First-principles data

Crystal	Space group	System	experimental value	Functional	Remark	Result
C8H7NO2	P2_1	-	-	evGW0@r2SCAN	-	calculated smallest direct gap 4.898 eV
AgRhGeS4	Imma	on the lattice of AgRhSnS4	-	TASK	-	calculated smallest direct gap 1.171 eV
Hf3ZrS4Se4	P-3m1	-	-	r2SCAN meta-GGA	-	calculated smallest direct gap 1.336 eV
mercury selenogallate	P-42m	-	HgGa2Se4 (thiogallate, I-4): smallest direct gap 1.95 eV (300 K, optical)	revTPSS	-	calculated smallest direct gap 0.916 eV
CsKZnPb	Ama2	on the lattice of CsKCdPb	-	HSE06 hybrid DFT	-	calculated smallest direct gap 0.569 eV
Na2PbHgCl6	R3	+1.5% uniaxial strain along [1-100]	-	HSEsol+SOC	-	calculated smallest direct gap 3.538 eV
Ca2OS	R-3m	-	-	HSE06 hybrid DFT	-	calculated smallest direct gap 4.182 eV
HfTiN2S	I4mm	+1% biaxial strain in the (001) plane, other dimensions held	-	HSE06 hybrid DFT	-	calculated smallest direct gap 1.705 eV
MgYCuP2(11-20) surface	P3m1	4.0 Å film	-	HSE06 hybrid DFT	-	calculated smallest direct gap 1.980 eV
K3Na3Bi2	P3m1	(11-20) surface, 14.1 Å film	-	HSEsol	-	calculated smallest direct gap 0.367 eV
CsRbSn2O3	R-3m	at 6 GPa	-	QSGW	-	calculated smallest direct gap 2.015 eV
Ca2TiGeO6	I4/m	-	-	evGW@r2SCAN	-	calculated smallest direct gap 6.204 eV; median optical transition energy 11.34 eV
lithium hexafluorotantalate	Fm-3m	on the lattice of LiVF6	-	HSE06 hybrid DFT	-	calculated smallest direct gap 8.516 eV
In3Al4P7	R3m	-	-	HSE06 hybrid DFT	-	calculated smallest direct gap 2.558 eV
Li3As	Pm-3n	on the lattice of Li3P	-	HSE06 hybrid DFT	-	calculated smallest direct gap 1.498 eV
Ga3BP4	R3m	-1% uniaxial strain along [0001]	-	evGW@r2SCAN	-	calculated smallest direct gap 1.748 eV
Hf4TiS5Se5	P3m1	-	-	r2SCANh	-	calculated smallest direct gap 0.898 eV
RbKLi2Se2	P4mm	on the lattice of RbKLi2S2	-	WC	-	calculated smallest direct gap 2.938 eV
AgCuZnSiTe4	I-4	-	-	AM05	doubtful: the gap is so narrow that the bands may be crossed or inverted	calculated smallest direct gap 0.143 eV
Ge5STe4	R-3m	-	-	AM05	doubtful: the gap is so narrow that the bands may be crossed or inverted	calculated smallest direct gap 0.108 eV
Ca2ScSbO6(010) surface	P2_1/c	5.6 Å film	-	r2SCAN+D3(BJ)-ATM	-	calculated smallest direct gap 3.133 eV
MgHg3ZnTe5	R3m	+2.4% uniaxial strain along [11-20]	-	mTASK	-	calculated smallest direct gap 0.367 eV
C8H7BrO2	P-1	at 6 GPa	-	HSE06+D3(BJ)	-	calculated smallest direct gap 2.998 eV
C8H6BrN3O2	P-1	-1.2% biaxial strain in the (001) plane	-	DFT-LDA	-	calculated smallest direct gap 2.962 eV
ZrSn2Se6	P-31c	on the lattice of ZrSn2S6	-	HSE06+D3(BJ)	-	calculated smallest direct gap 0.990 eV
Mg2Cd3S4Se	R3m	-1.5% biaxial strain in the (10-10) plane	-	DSH	-	calculated smallest direct gap 2.737 eV
Cu2SiS3	Cmc2_1	-	Cu2SiS3 (Cc): band gap 2.56 eV (powder)	GW (G0W0 from r2SCAN)	-	calculated smallest direct gap 2.224 eV
KAuBr3	C2/m	(100) surface, 5.4 Å film	-	HSE06 hybrid DFT	-	calculated smallest direct gap 1.260 eV
Hf4ZrS5Se5	P3m1	-	-	HISS	-	calculated smallest direct gap 2.050 eV
Na2LaScSeS3	Pm	-1% biaxial strain in the (010) plane	-	r2SCAN50	-	calculated smallest direct gap 5.280 eV; energy relative to the unstrained structure 1.482 meV per atom; mean in-plane stress σ∥ (positive = tensile) -1.032 GPa
LiHgBr3	C2/m	-	-	HSE06+D3(BJ)	-	calculated smallest direct gap 3.027 eV; hole effective mass mh* harmonically averaged over directions 0.933 m₀
NaTlS5	Cm	-	-	SCAN	-	calculated smallest direct gap 1.709 eV